DFT results

When the (10-13) surface of InGeSe3 (P-31m) (ending in Se over Se, Ge (out of GeSe), Se (out of GeSe), In, Se and Se, from the bulk band edges) is calculated with r²SCAN+rVV10, the surface electron affinity (EA) is 4.96 eV.
When orthorhombic SrCaBN2F (Pnma, #62) is calculated with a hybrid's calculation of manganese's light (HSE06 ΔSCF on r²SCAN+U's structure, scaled to measurement), the emission energy E_em of Mn²⁺ is 2.09 eV.
We ran r2SCAN on monoclinic Ba8Ag2In (C2/m, #12) and found that its minimum Ba–Ag interatomic distance is 3.35 Å and its minimum Ba–In interatomic distance is 3.76 Å.
Experiment gives LiGaSe2 (Pna21) a = 6.832, b = 8.237, c = 6.535 Å (diffraction, on the paper's own axes). We ran vdW-DF-cx on orthorhombic LiGaSe2 (Pna21, #33) and found that its cell length a is 6.880 Å, its b is 8.274 Å and its c-axis lattice parameter is 6.596 Å.
When orthorhombic RbGeCl3 (Cmcm, #63) is calculated with PBEsol, the electron effective mass m* is 0.65 m0.
When Ni4Ir2Pt3 (C2/m) is calculated with r2SCAN, the absolute value of the spin moment μ_S at the Ni site (SOC included) is 0.97 Bohr magnetons, the absolute value of the spin moment μ_S at the Ir site (SOC included) is 0.46 Bohr magnetons and the net spin moment with SOC is 5.51 μB per formula unit.
We ran PBEsol on Sc3AlTe6 (R-3) and found that its ΔE_f is -0.99 eV/atom.
When Ca8Ag2Sn (C2/m) is calculated with r2SCAN, the calculated E_g^SOC is 0.00 eV.
When β-La2WO6 is calculated with r2SCAN, the elastic stiffness C11 is 224 GPa, the elastic stiffness C12 is 97.2 GPa, the elastic stiffness C13 is 98.9 GPa, the elastic stiffness C22 is 157 GPa, the elastic stiffness C23 is 96.0 GPa and the elastic stiffness C33 is 223 GPa.
When Ca2NiC2 (C2/c) is calculated with r2SCAN, the Im ε_inter at ħω = 0.5 eV is 26, the Im ε_inter at ħω = 0.75 eV is 13, the Im ε_inter at ħω = 1 eV is 6.7, the Im ε_inter at ħω = 1.25 eV is 4.9, the Im ε_inter at ħω = 1.5 eV is 2.9 and the Im ε_inter at ħω = 2 eV is 3.7.
When triclinic C11H8Br3O7Re (P-1, #2) is calculated with r²SCAN with spin–orbit coupling, the r2SCAN E_g w/ SOC is 2.03 eV.
When rhombohedral ZnTi(SO4)3 (R3c, #161) is calculated with r2SCAN, the Kurtz–Perry effective second-harmonic generation coefficient d_KP is 4.21 pm/V, the maximum SHG coefficient d for parallel pump and harmonic polarizations is 6.09 pm/V and the Miller's delta is 0.417 pm/V.